First-principles data

r2SCAN predicts that Ac4Pd11Au [I4/mmm] has a density of 11.85 g/cm^3, an energy relative to competing phases of 50 meV atom⁻¹, an energy of cohesion of 4.66 eV atom⁻¹ and a DOS at the Fermi level of 0.20 per eV per atom.

PBEsol gives antifluorite lithium sulfide a minimum optical phonon frequency ω_min at the Γ point (imaginary modes negative) of 338.0 cm^-1.

r2SCAN gives Rb2VO3F [Cm] a mean atomic volume of 17 Å³/atom.

In the lab, VO2 (P21/c) shows a density of 4.65 g/cm³ (specific gravity) and a cohesive energy of 5.96 eV per atom (heats of formation). r2SCAN gives VO2 [Imma] a density of 4.20 g/cm^3, an energy relative to competing phases of 37 meV atom⁻¹, an energy of cohesion of 6.05 eV atom⁻¹ and a DOS at the Fermi level of 0.23 per eV per atom.

HSE06 gives KAlTe2 [I-42d] an E_form of -0.9 eV atom⁻¹.

PBE+D3(BJ) predicts that a 2D slab of HfSn3Se8 [P2/m] (1L) has a cleaving energy of 0.4 J/m².

r²SCAN+rVV10 gives KBi(IO3)4 [P21212] a density of 5.75 g/cm^3, an energy relative to competing phases of -6 meV atom⁻¹ and an energy of cohesion of 3.14 eV atom⁻¹.

In experiments on AlP (F-43m), the band gap is 2.5 eV. PBE predicts that zincblende aluminum phosphide [F-43m] has a computed band gap Eg of 1.6 eV.

r2SCAN predicts that CaFeO(BO3) [Ama2] has a maximum local moment m_max of 3.62 μ_B, a magnetisation μ0M of 0.00 T and an energy gain of the FM state over the most stable alternative spin configuration of -230 meV per magnetic atom.

r²SCAN+rVV10 gives RuBe [Pm-3m] a magnetization M of 0.0 μ_B/atom.

HSE06 gives PON (phosphorus oxynitride) [Pca21] a computed smallest valence-to-conduction band separation at the same k-point of 6.12 eV.

r²SCAN+U predicts that Cs3Bi2Mn2O9 [R32] has a density of 5.78 g/cm^3 and an energy relative to competing phases of 178 meV atom⁻¹.